SrY₂Al₉ (#166) (on the lattice of LaY2Al9) was studied in M06-SX, where its calculated bandgap energy equals 0.00 eV.
YScV₂O₈ (#82) was studied in GAM, where its calculated bandgap energy equals 2.35 eV.
Within hybrid DFT (HSE06), Ba₃CaSb₂O₆ (#164) is found to have a calculated bandgap energy of 0.00 eV.
Fe₃Al₂Si₄ (#63) was studied in rev-vdW-DF2, where its calculated bandgap energy equals 0.00 eV.
Within hybrid DFT (HSE06), Ba2AgAuO4 (C2/m) is found to have a calculated bandgap energy of 2.14 eV.
LaTl5Te4 (C2/m) was studied in DFT (PBEsol), where its calculated bandgap energy equals 0.64 eV.
Within DFT (PBEsol), ZnAsP (I212121) is found to have a calculated bandgap energy of 0.49 eV.
Cd₂NiTeO₆ (#14) was studied in hybrid DFT (HSE06), where its calculated bandgap energy equals 2.87 eV.
Within hybrid DFT (HSE06), KAl₂GeAs (#62) is found to have a calculated bandgap energy of 0.41 eV.
Pd₁₂NiSn₃ (#123) was studied in DFT (r2SCAN), where its calculated bandgap energy equals 0.00 eV.
Zr₃TiO₈ (#206) was studied in hybrid DFT (HSE06), where its calculated bandgap energy equals 4.47 eV.
Within hybrid DFT (HSE06), CsSmZnTe3 (Cmcm) (remark: 4f levels left out) is found to have a calculated bandgap energy of 2.02 eV.
Fe₁₁Ti₅O₂₄ (#1) was studied in hybrid DFT (HSE06), where its calculated bandgap energy equals 1.51 eV.
Within hybrid DFT (HSE06), BaBe₃O₄ (#190) is found to have a calculated bandgap energy of 5.88 eV.
Within hybrid DFT (HSE06), CaNbSi₂O₇ (#5) is found to have a calculated bandgap energy of 2.15 eV.
cubic GaP was studied in DD-r2SCANH with spin-orbit coupling, where its calculated bandgap energy equals 2.33 eV. Experimentally, it has a band gap of 2.24 eV (p-type).
ScInAl₂O₆ (#146) was studied in hybrid DFT (HSE06), where its calculated bandgap energy equals 5.20 eV.
AgIn₂AsS₂ (#119) was studied in hybrid DFT (HSE06), where its calculated bandgap energy equals 0.80 eV.
TiTe2 (Pbcn) was studied in optB86b-vdW, where its calculated bandgap energy equals 0.00 eV. As measured, TiTe2 (P-3m1) has a band gap of 0 eV (metallic, no gap).
TiTa2Si (Cmcm) was studied in DFT (r2SCAN), where its calculated bandgap energy equals 0.00 eV.
Hg₂CdGeF₆ (#12) was studied in hybrid DFT (HSE06), where its calculated bandgap energy equals 3.20 eV.
HfO2 (Pca21) was studied in DD-RSH-CAM, where its calculated bandgap energy equals 7.05 eV. Experimentally, HfO2 (phase not stated) has a band gap of 5.55 eV.
Dy₂RePt₃Si₄ (#115) was studied in hybrid DFT (HSE06), where its calculated bandgap energy equals 0.00 eV.
WN (#194) was studied in hybrid DFT (HSE06), where its calculated bandgap energy equals 0.00 eV.
Ca₃PbF₈ (#221) was studied in DFT (r2SCAN), where its calculated bandgap energy equals 5.50 eV.
VSnS3Te (P3m1) was studied in HSE06+D3(BJ), where its calculated bandgap energy equals 0.00 eV.
CaZr(AsO₄)₂ (#119) was studied in hybrid DFT (HSE06), where its calculated bandgap energy equals 5.74 eV.
Fr₃Os₂O₈ (#166) was studied in hybrid DFT (HSE06), where its calculated bandgap energy equals 0.06 eV.
Within hybrid DFT (HSE06), ScGaN₂ (#156) is found to have a calculated bandgap energy of 3.44 eV.
Within DD-r2SCANH, ScLu₂AlO₆ (#12) is found to have a calculated bandgap energy of 6.42 eV.
Within GW (G0W0@HSE06), GeSi₃ (#63) (-0.75% biaxial strain in the (001) plane) is found to have a calculated bandgap energy of 1.08 eV.
Within hybrid DFT (HSE06), BiSbO₃ (#33) is found to have a calculated bandgap energy of 3.42 eV.